{"compound": "C₈H₈ClCuN₂", "space_group": "P-1", "method": "r²SCAN+rVV10", "E_above_hull [meV per atom]": 170, "atomization energy per atom [eV per atom]": 4.90, "crystallographic density D_x [g/cc]": 1.82}
{"compound": "CmMoO4Cl", "space_group": "Pc", "method": "r2SCAN", "E_form [eV per atom]": -2.65}
{"compound": "NiTa2O6", "space_group": "P321", "method": "r²SCAN+U", "B/G": 2.07, "longitudinal sound velocity [km/s]": 6.53, "v_t [km/s]": 3.54, "average acoustic velocity [km/s]": 3.95, "θ_D [K]": 529, "minimum phonon thermal conductivity [W/m-K]": 1.5}
{"compound": "Co₂ZrSm₂Si₃", "space_group": "Cmcm", "method": "PBEsol", "E_form [eV per atom]": -0.75}
{"compound": "AlK₃Te₃", "space_group": "P2₁/c", "method": "r²SCAN+rVV10", "computed band-gap energy [eV]": 2.57}
{"compound": "P63/mmc Ti2AlN(0001) on Cmc21 BaZnF4(110)", "method": "r²SCAN+rVV10", "shortest interfacial contact distance [Å]": 1.97, "dipole-induced potential shift at the interface [eV]": 2.27}
{"compound": "NiSc", "space_group": "Pm-3m", "method": "PBEsol", "cell volume per atom [A^3/atom]": 15.2, "experimental value": "volume 15.94 Å³/atom (diffraction)"}
{"compound": "barium germanate", "space_group": "P2₁2₁2₁", "method": "r²SCAN shifted to the HSE06 gap", "photon energy hν at the 1 per micron onset of direct absorption [eV]": 5.62, "computed blueshift of the absorption onset from the bandgap [eV]": 0.13, "photon energy hν at the 10 per micron onset of direct absorption [eV]": 6.40, "α at 589 nm (direct transitions only) [per μm]": 0.00, "theoretical maximum power conversion efficiency of a 0.5 μm thick solar cell from direct absorption [%]": 0.0}
{"compound": "CrBeDy₃S₇", "space_group": "P6₃", "system": "evaluated at temperature T = 600 K", "method": "r2SCAN", "lattice heat conductivity [W/m-K]": 1.1, "isotope-pure lattice thermal conductivity (LTC) [W/m-K]": 1.2, "phonon thermal conductivity κ_ph in grains of size 100 nm [W/m-K]": 0.95, "lattice thermal diffusivity α_L [mm²/s]": 0.57, "C_V/V [MJ/(m³ K)]": 2.02, "anharmonic linewidth/frequency (heat-capacity-weighted, %)": 3.8}
{"compound": "divanadium carbide", "space_group": "P-3m1", "method": "r2SCAN", "450 nm reflectance [%]": 54, "550 nm reflectance [%]": 58, "633 nm reflectance [%]": 55, "650 nm reflectance [%]": 54}
{"compound": "Nb₂Ti₂BaO₆", "space_group": "Cmmm", "system": "O-site F (F_O) (6-fold site), sublattice concentration 1/18", "method": "WC", "computed gap between the highest occupied and lowest unoccupied levels [eV]": 0.000}
{"compound": "Sr₅B₃O₉F", "space_group": "Pnma", "method": "r2SCAN", "number of 2p electrons per boron atom in filled states": 1.0, "occupied B 2p band center relative to the valence band maximum [eV]": -3.86, "number of 2p electrons per oxygen atom in filled states": 5.1, "occupied O 2p band center relative to the valence band maximum [eV]": -2.21, "number of 2p electrons per fluorine atom in filled states": 5.8, "occupied F 2p band center relative to the valence band maximum [eV]": -3.13}
{"compound": "LiNaB₂N₂H₁₀", "space_group": "P-1", "system": "N-site O (O_N), 2i, frac. coords. 0.49 0.22 0.12, atomic μ fixed by the host's decomposition phases", "method": "r²SCAN with HSE06 band edges", "formation energy in the +1 charge state with the Fermi level at the valence band maximum [eV]": -0.26, "formation energy in the 0 charge state with the Fermi level at the valence band maximum [eV]": 3.48, "formation energy in the -1 charge state with the Fermi level at the valence band maximum [eV]": 5.45}
{"compound": "Sc4AgZnAl2", "space_group": "R-3m", "method": "r2SCAN", "ε′(633 nm)": -0.90, "imaginary permittivity ε″ at 633 nm": 19}
{"compound": "Mn₄C", "space_group": "Pm-3m", "system": "neutral vacancy on the Mn sublattice (V_Mn) (14-fold site), 40-atom host supercell, C-rich regime", "method": "r2SCAN", "remark": "doubtful: a reported test of magnetic order or of stability may not show what is said of it", "E_f [eV]": 1.88}
{"compound": "ytterbium oxychloride", "space_group": "R-3m", "method": "r²SCAN+rVV10", "E_VBM − E_VBM(opposite spin) [eV]": 0.40, "spin splitting between the conduction band edges [eV]": 4.02}